First-principles data

Calculations on Mg5TiAu6 [Immm] with r²SCAN yield an electric field gradient Vzz at Ti of -1.11 ×10²¹ V/m², a magnitude of e²qQ/h at the Ti site of 6.63 MHz and a Ti NQR frequency ν_NQR (highest line) of 1.42 MHz.
With r²SCAN+U, we obtain for CoCr3(PO4)6 [P1] a 3d-projected local density of states at the Fermi level per eV per cobalt atom of 0.12, a 3d-projected local density of states at the Fermi level per eV per chromium atom of 0.67, a 3p-projected local density of states at the Fermi level per eV per phosphorus atom of 0.009 and a 2p-projected local density of states at the Fermi level per eV per oxygen atom of 0.24.
Calculations on RuIr3Ga4 [Pmmm] with r²SCAN yield an intensity reflection coefficient at 450 nm of 44 %, an intensity reflection coefficient at 550 nm of 44 %, an intensity reflection coefficient at 633 nm of 47 % and an intensity reflection coefficient at 650 nm of 47 %.
With r²SCAN+rVV10, we obtain for Y2BiGaS6 [P2_1/m] an exfoliation energy of 63.4 meV Å⁻², an E_exf per atom of 157 meV atom⁻¹, an interlayer binding energy without relaxation of the isolated layer of 86.7 meV Å⁻² and a monolayer ionization potential of 4.49 eV.
Calculations on NbVMn4 [F-43m] with r²SCAN yield an average volume of niobium atoms by Bader partitioning of 15.9 Å³, an average volume of vanadium atoms by Bader partitioning of 12.3 Å³ and an average volume of manganese atoms by Bader partitioning of 13.7 Å³.
With r²SCAN+rVV10, we obtain for CsYMnTe3 [Cmcm] an electric field gradient Vzz at Mn of -2.39 ×10²¹ V/m², a η of the EFG at Mn of 0.15, a magnitude of e²qQ/h at the Mn site of 19.0 MHz and a Mn NQR frequency ν_NQR (highest line) of 5.69 MHz.
With rVV10, we obtain for LiNbO3-type lithium metatantalate a ΔHf of -2.91 eV per atom. Experimentally, LiTaO3 (R3c) has a formation enthalpy of -1416 kJ/mol (rhombohedral, powder, 298 K, oxide melt solution calorimetry with thermochemical cycle).
With r²SCAN, we obtain for CdZn(SeCN)4 [I-4] a DOS effective mass md* of the conduction band of 1.4 m_0, a NC (300 K) of 4.3e+19 per cm³, an energy separation to the next conduction band of 0.73 eV, a hole effective mass of 6.6 m_0, a hole density-of-states effective mass of 11 m_0 and an effective density of states in the valence band at 300 K of 9.2e+20 per cm³.
With r²SCAN+rVV10, we obtain for the Au (111) (Fm-3m)/HfGe2 (001) (Cmcm) interface, coincidence cell 3 a work of interfacial separation of 2.10 J/m2, a shortest film–substrate distance of 2.49 Å and a work function difference (Au minus HfGe2) of 0.970 eV.
Calculations on BaLa4Sb5 [Immm] with r²SCAN+rVV10 yield a density of states at the Fermi energy including spin-orbit interaction of 0.41 per eV per atom.
With r²SCAN, we obtain for TlErCr2O8 [P-3m1] a Tl 6s electron count per atom (filled states) of 1.9, a centre of gravity of the occupied Tl 6s states with respect to the top of the valence band of -1.70 eV, a Tl 6p electron count per atom (filled states) of 0.4, a centre of gravity of the occupied Tl 6p states with respect to the top of the valence band of -2.60 eV, an Er 5d electron count per atom (filled states) of 1.1 and a centre of gravity of the occupied Er 5d states with respect to the top of the valence band of -2.84 eV.
With HSE, we obtain for VS [P63/mmc] a calculated Eg (direct) of 2.76 eV.